GGA-PBE run on cubic Mn3Sb (Pm-3m) finished: largest atomic moment = 3.04 μB, magnetisation = 0.41 T, size of the spin polarisation at Fermi level = 10 %, lead of parallel spins over the best other order = -2 meV per magnetic atom
r2SCAN+U run on CdCrO3 (Pnma) finished: largest atomic moment = 1.71 μB, magnetisation = 0.00 T, lead of parallel spins over the best other order = -11.4 meV per magnetic atom
r²SCAN run on NaCrN2 (R-3m) finished: largest atomic moment = 1.37 μB, magnetisation = 0.30 T, lead of parallel spins over the best other order = 5 meV per magnetic atom
GGA-PBE run on Fe3CoPt (Pnma) finished: largest atomic moment = 2.87 μB, magnetisation = 1.92 T, size of the spin polarisation at Fermi level = 65 %, lead of parallel spins over the best other order = 79 meV per magnetic atom
GGA-PBE run on Li2MnF4 (Cmmm) finished: largest atomic moment = 4.10 μB, magnetisation = 0.00 T, lead of parallel spins over the best other order = -13 meV per magnetic atom
r²SCAN run on EuIrSi2 (Cmcm) finished: largest atomic moment = 6.70 μB, magnetisation = 0.00 T, size of the spin polarisation at Fermi level = 0.0 %, lead of parallel spins over the best other order = -18 meV per magnetic atom
r²SCAN run on CrRh2Te4 (C2/m) finished: largest atomic moment = 3.55 μB, magnetisation = 0.00 T, size of the spin polarisation at Fermi level = 0.0 %, lead of parallel spins over the best other order = -18 meV per magnetic atom
r2SCAN+U run on AgNiF3 (R-3) (remark: the magnetic order is undecided) finished: largest atomic moment = 1.74 μB, magnetisation = 0.35 T, lead of parallel spins over the best other order = 0.0 meV per magnetic atom
r2SCAN+rVV10 run on Ta3NiSe (P4/nmm) (remark: the magnetic order is undecided) finished: largest atomic moment = 0.25 μB, magnetisation = 0.00 T, size of the spin polarisation at Fermi level = 0.0 %, lead of parallel spins over the best other order = -1 meV per magnetic atom
r2SCAN+U run on Sr2NiRhO6 (R-3) finished: largest atomic moment = 1.64 μB, magnetisation = 0.00 T, lead of parallel spins over the best other order = -8 meV per magnetic atom
r²SCAN run on ZrFeP (Pnma) finished: largest atomic moment = 1.28 μB, magnetisation = 0.28 T
r2SCAN+U+rVV10 run on Na2CrCl4 (C2/c) finished: largest atomic moment = 3.36 μB, magnetisation = 0.00 T, lead of parallel spins over the best other order = -44 meV per magnetic atom
r²SCAN run on KCo2Se2 (I4/mmm) (remark: the magnetic order is undecided) finished: largest atomic moment = 2.22 μB, magnetisation = 0.00 T, size of the spin polarisation at Fermi level = 0.0 %, lead of parallel spins over the best other order = -2 meV per magnetic atom [lab value: ordered moment 0.72 μB (single crystal, for Co, SQUID-VSM magnetisation)]
r²SCAN run on Sc4MgAl8 (R3m) finished: largest atomic moment = 0.44 μB, magnetisation = 0.11 T, size of the spin polarisation at Fermi level = 10 %, lead of parallel spins over the best other order = 29 meV per magnetic atom
r2SCAN+U run on Cs2CuFeF6 (Fm-3m) finished: largest atomic moment = 4.03 μB, magnetisation = 0.00 T, lead of parallel spins over the best other order = -9 meV per magnetic atom
r2SCAN+U run on CoF3 (P1) finished: largest atomic moment = 3.12 μB, magnetisation = 0.00 T, lead of parallel spins over the best other order = -130 meV per magnetic atom [lab value: CoF3 (R-3c): ordered moment 4.4 μB (for Co, 4.2 K)]